Calculated properties

Experiment gives InSe (P-6m2) an optical gap of 1.9 eV (film, 2 layers, 300 K, photoluminescence). With HSEsol, we obtain for a 2D form of ε-InSe (3 ML) a calculated band-gap energy of 1.4 eV.
In experiments on AlP (phase not stated), the band gap is 2.45 eV (approximate). With GW (G0W0 from LDA), we obtain for 2H-AlP a calculated band-gap energy of 2.8 eV.
Calculations on ZrHfCN (P4/mmm) (on the lattice of TiHfCN) with r2SCAN meta-GGA yield a calculated band-gap energy of 0.0 eV.
Calculations on V₅MnO₆ (Pmmm, orthorhombic) with r2SCAN+U yield a calculated band-gap energy of 1.8 eV.